First-principles data

Formula & Space group & Theory & Estimated energy of Ce³⁺'s lowest 4f-5d absorption [eV] \\
\hline
GdAlO$_{3}$ (gadolinium orthoaluminate) & Ia$\bar{3}$ & PBEsol ΔSCF, scaled to measurement & 2.70 \\
Y$_{2}$SiO$_{4}$S & Pbcm & PBEsol ΔSCF, scaled to measurement & 3.44 \\
LiSrYMg$_{3}$N$_{4}$ & Pc & r2SCAN+U ΔSCF, scaled to measurement & 1.69 \\
Sr2Si5N8 & Pmn21 & PBEsol ΔSCF, scaled to measurement & 2.89 \\